Calculated properties

compound; space group; case; experiment; method; remark; result
NaSrFe₂O₆; Fm-3m, no. 225; -; -; r2SCAN meta-GGA; -; "maximum atomic magnetic moment μ_max 2.94 μB; Js 0.85 T; magnitude of the spin polarization at the Fermi level 47 %; energy of the lowest non-ferromagnetic order relative to the ferromagnetic state 55 meV per magnetic atom"
Mn2Fe2N; P4/mmm; -; -; r2SCAN meta-GGA; -; "D_calc 6.67 g/cm^3; E_compound − E_competing phases 106 meV atom⁻¹; cohesive energy of the solid 4.31 eV per atom; density of states at the Fermi level 0.41 per eV per atom"
SnSSe; P2/m; -; -; HSE06@PBE; -; computed minimum direct energy gap 1.575 eV
Ge₄WPbO₈; P2/m, no. 10; -; -; PET-MAD-S 1.6 (machine-learned potential); without LO-TO splitting; ω_max(Γ) 792 1/cm
(001)-oriented CrB-type ZrNi surface; -; 6.1 Å thick film; -; revPBE; -; work function Φ 3.10 eV
rock-salt PbTe; Fm-3m, no. 225; -; volume 33.90 Å³/atom (diffraction); DFT (PBEsol); -; mean atomic volume 33.4 Å³ per atom
zinc-blende BeS; F-43m, no. 216; +1% axial strain in the [110] direction; -; PET-OMAD-S (machine-learned potential); -; "E(ε) − E(0) 0.658 meV atom⁻¹; uniaxial stress (+ tensile, − compressive) 1.524 GPa"
GaSe:Mg (N_Mg = 10^17.5 cm⁻³, T_growth = 600 °C, anion share = 1); -; -; -; VASP (PBEsol with hybrid band edges); -; "log10 of the free hole concentration p in cm⁻³ 14.68; log10 of the compensating charge concentration in cm⁻³ 17.25; solid solubility as log10(atoms/cm³) 15.69"
RuBi₄Br₂; C2/m, no. 12; -; -; r²SCAN+rVV10; -; "D_calc 8.28 g/cm^3; E_compound − E_competing phases -19 meV atom⁻¹; cohesive energy of the solid 3.16 eV per atom"
Pt7TeO16; C2/m; -; -; r2SCAN meta-GGA; -; E_form -0.63 eV per atom
MnP; P63/mmc; -; -; r2SCAN meta-GGA; -; root-mean-square band velocity at EF 2.84 10⁵ m/s
LiTaS₂; R3m, no. 160; -; -; r2SCAN meta-GGA; -; "shear modulus 62.7 GPa; Young's modulus E 153 GPa"
Tl₂Pb₂O₃; I2₁3, no. 199; -; -; r²SCAN+rVV10; -; mean atomic volume 23.4 Å³ per atom
CsTlI₂F₄; R-3m, no. 166; -; -; r2SCAN meta-GGA; without LO-TO splitting; ω_max(Γ) 454 1/cm
Li₃AgH; Pm-3m, no. 221; -; -; r2SCAN meta-GGA; -; mean atomic volume 12.9 Å³ per atom
NaCl-type BaTe; -; -2% isotropic strain within the (001) plane; -; WC; -; hole effective mass (harmonic mean over directions) 0.333 mₑ
Bi₂Sn₂Te₅; P-3m1, no. 164; -; -; optB86b-vdW; -; E_form -0.23 eV per atom
CuI7; P1; -; -; HSE06 hybrid DFT; -; computed band gap 1.23 eV
MgZnO₂; P-4m2, no. 115; +2% isotropic strain within the (100) plane; -; SCAN; -; "hole effective mass (harmonic mean over directions) 0.899 mₑ; E(ε) − E(0) 7.020 meV atom⁻¹; mean in-plane stress (negative in compression) 4.931 GPa"
L21 Co₂NbGa; -; j: 0.44, double counting: fixed, kelvin: 600; -; PBEsol+DMFT at 600 K with J = 0.44 eV and a fixed double counting; -; magnetic-ion PDOS normalized to the total DOS at the poorer DMFT gap edge (0 when the gap is absent or determined by a wide band) 0.0 %
Ag2LaGaS4; I222; temperature: 200; -; Boltzmann equation in PET-MAD, on a structure that the potential relaxed and DFT didn't; -; "mean lattice thermal conductivity κL at 200 K (BTE, machine learning potential) 0.75 W/(m K); MLIP-BTE lattice thermal conductivity κL in the best-conducting direction at 200 K 0.95 W/(m K); lattice thermal conductivity along the least conductive direction at 200 K (BTE, machine-learned potential) 0.62 W/(m K); MLIP-based Boltzmann-transport lattice thermal conductivity anisotropy (highest/lowest direction) at 200 K 1.52; isotropic average of κl at 200 K in the absence of isotopic disorder (MLFF-based Boltzmann transport calculation) 0.76 W/(m K); average phonon linewidth-to-frequency ratio at 200 K from the Boltzmann transport equation with a machine-learned interatomic potential 6.0 %"
BaUO₂Br₅F; P1, no. 1; -; -; HSE06 hybrid DFT; -; computed band gap 2.93 eV
Ba2GeS4; Pnma; -; -; HSE06 hybrid DFT; -; computed minimum direct energy gap 3.37 eV
Ra2SrCl6; Immm; -; -; r²SCAN+rVV10; -; E_form -2.93 eV per atom